InP (zinc blende, F-43m, Z = 4, synchrotron powder XRD) | experimental | unit cell volume 202.1 Å³, or 25.26 Å³ per atom
UAl3 (Pm-3m, 4 atoms per cell, diffraction) | experimental | unit cell volume 76.93 Å³, or 19.23 Å³ per atom
Mg3NF3 (Pm-3m, Z = 1, diffraction) | experimental | unit cell volume 74.94 Å³, or 10.71 Å³ per atom
Ca2BN2Cl (Pnma, 24 atoms per cell, single crystal, single-crystal diffraction) | experimental | unit cell volume 406.6 Å³, or 16.94 Å³ per atom
LaTiO3 (Pnma, 20 atoms per cell, diffraction) | experimental | unit cell volume 250.4 Å³, or 12.52 Å³ per atom
GdPd3 (Pm-3m, 4 atoms per cell, diffraction) | experimental | unit cell volume 67.92 Å³, or 16.98 Å³ per atom
PbSe (Fm-3m, Z = 4, diffraction) | experimental | unit cell volume 229.7 Å³, or 28.71 Å³ per atom
BaY2CuO5 (Pnma, 36 atoms per cell, diffraction) | experimental | unit cell volume 491.5 Å³, or 13.65 Å³ per atom
Ba6Nd2Ti4O17 (12-layer hexagonal perovskite, P63/mmc, 58 atoms per cell, single crystal, 296 K, single-crystal XRD) | experimental | unit cell volume 931.8 Å³, or 16.06 Å³ per atom
TbAuIn (P-62m, Z = 3, 1.5 K, neutron powder diffraction) | experimental | unit cell volume 196.4 Å³, or 21.82 Å³ per atom
CuH3C2N4 (P21/c, Z = 4, 293 K, diffraction) | experimental | unit cell volume 388.3 Å³, or 9.71 Å³ per atom
LiTaO3 (R3c, hexagonal axes, 30 atoms per cell, powder XRD) | experimental | unit cell volume 316.6 Å³, or 10.55 Å³ per atom
Ce3B2N4 (Immm, Z = 2, X-ray powder photographs) | experimental | unit cell volume 241.2 Å³, or 13.40 Å³ per atom
TePb (Fm-3m, 8 atoms per cell, diffraction) | experimental | unit cell volume 269.8 Å³, or 33.73 Å³ per atom
ZnAl2O4 (spinel, Fd-3m, 56 atoms per cell, X-ray diffraction) | experimental | unit cell volume 528.7 Å³, or 9.44 Å³ per atom
MoN (WC type, P-6m2, 2 atoms per cell) | experimental | unit cell volume 19.86 Å³, or 9.93 Å³ per atom
Yb5Si3 (Mn5Si3 type, P63/mcm, Z = 2) | experimental | unit cell volume 363.1 Å³, or 22.69 Å³ per atom
BaTb2NiO5 (Immm, 18 atoms per cell, diffraction) | experimental | unit cell volume 250.3 Å³, or 13.90 Å³ per atom
NaTi2O4 (Pnma, 28 atoms per cell, diffraction) | experimental | unit cell volume 294.4 Å³, or 10.51 Å³ per atom
MgAl2C2 (P-3m1, Z = 1, 298 K, diffraction) | experimental | unit cell volume 57.45 Å³, or 11.49 Å³ per atom
C6H6O2N2S (P21/c, 68 atoms per cell, 293 K, diffraction) | experimental | unit cell volume 733 Å³, or 10.78 Å³ per atom
K3HoSi2O7 (P63/mcm, 78 atoms per cell, diffraction) | experimental | unit cell volume 1201 Å³, or 15.40 Å³ per atom
CeNi5 (D2d, P6/mmm, Z = 1) | experimental | unit cell volume 81.82 Å³, or 13.64 Å³ per atom
HgAl2Te4 (I-4, 14 atoms per cell) | experimental | unit cell volume 435.6 Å³, or 31.11 Å³ per atom
NaInBP2HO9 (P21/c, Z = 4, diffraction) | experimental | unit cell volume 670.3 Å³, or 11.17 Å³ per atom
CH6ON6 (P21/c, 56 atoms per cell, 298 K, diffraction) | experimental | unit cell volume 476.2 Å³, or 8.50 Å³ per atom
Ti3Sb (I4/mcm, Z = 8, experimental cell quoted from ICSD entry 43355) | experimental | unit cell volume 576.5 Å³, or 18.02 Å³ per atom
Cu5Gd (AuBe5 type, F-43m, 24 atoms per cell) | experimental | unit cell volume 351.9 Å³, or 14.66 Å³ per atom
CaCuSb (P63/mmc, Z = 2, single crystal, single-crystal X-ray photographs) | experimental | unit cell volume 139 Å³, or 23.16 Å³ per atom
FeCO3 (R-3c, hexagonal axes, 30 atoms per cell, diffraction) | experimental | unit cell volume 292.6 Å³, or 9.75 Å³ per atom
NaBF4 (Cmcm, 24 atoms per cell, 293 K, synchrotron powder XRD) | experimental | unit cell volume 291.6 Å³, or 12.15 Å³ per atom
MgGeO3 (ilmenite, R-3, hexagonal axes, 30 atoms per cell) | experimental | unit cell volume 290.3 Å³, or 9.68 Å³ per atom